Computed values

Crystal	Space group	System	Method	Result	measured
Ga2Te2ICl	Cm	-	r²SCAN+rVV10	conduction-band density-of-states effective mass 0.65 m0; effective density of states in the conduction band at 300 K 1.3e+19 per cm³; ΔE to next CB 2.08 eV; hole mass 0.73 m0; hole DOS mass m$_{dh}$ 1.1 m0; N$_V$ (300 K) 2.9e+19 per cm³	-
CoMn$_2$B$_2$	P4/mbm, No. 127	-	r²SCAN + spin-orbit coupling	Co orbital magnetic moment (spin quantization axis along c) 0.047 Bohr magnetons; orbital moment μ$_L$ of Co for spins parallel to the a axis 0.052 Bohr magnetons	-
(010)-oriented In$_4$NiLa surface	Cmcm, No. 63	terminated by a half layer of In over In	r2SCAN	change in distance of the outermost In atoms from the slab midplane on relaxation -0.22 Å	-
(131)-oriented Ca$_5$SrO$_6$ surface	C2/m, No. 12	-	r2SCAN	specific surface energy 0.74 J m-2	-
C$_4$H$_9$Cl$_2$N$_3$Pt	C2/c, No. 15	-	r²SCAN+rVV10	V/N 10.9 Å3/atom	volume = 11.33 Å³/atom (120 K, diffraction)
La3AsS5Br2	Cc	-	r²SCAN+rVV10	lanthanum 5d occupation number per atom 1.7; lanthanum 4f occupation number per atom 0.2; normalized first moment of the occupied La 4f projected density of states about the VBM -1.33 eV; arsenic 4s occupation number per atom 1.7; normalized first moment of the occupied As 4s projected density of states about the VBM -10.28 eV; arsenic 4p occupation number per atom 2.7	-
(101)-oriented AgBa surface	Pnma, No. 62	terminated by Ba over Ba and Ag	r2SCAN	directionally averaged tensile surface stress 0.7 N/m	-
BiPbO$_2$At	I4mm, No. 107	-	r2SCAN	in-plane (ab) electron effective mass 0.21 m0; effective mass of electrons along the crystallographic c axis 5.0 m0	-
Ir$_3$Ni$_2$Co	C2/m, No. 12	-	r²SCAN + spin-orbit coupling	magnetocrystalline anisotropy energy per unit volume 11.2 MJ/m³; MAE 1.8 meV per magnetic atom; anisotropy field 38 T; dimensionless magnetic hardness (κ) 5.05; upper limit of the energy product 110 kJ/m³; spin magnetization μ₀M 0.74 T	-
CsKMo3O10	P-1	-	r2SCAN	V/N 16.9 Å3/atom	volume = 16.22 Å³/atom (293 K, diffraction)
Cr$_2$Mo$_6$Ti$_3$Zr	R3m, No. 160	-	MACE-MPA-0 (machine-learned potential)	E$_f$ -0.01 eV/atom	-
AlNi$_2$Ba$_2$	C2/c, No. 15	-	r2SCAN	CIE L* 78; CIELAB red-green coordinate a* 1; CIELAB b* 2; metric chroma C*$_{ab}$ 2	-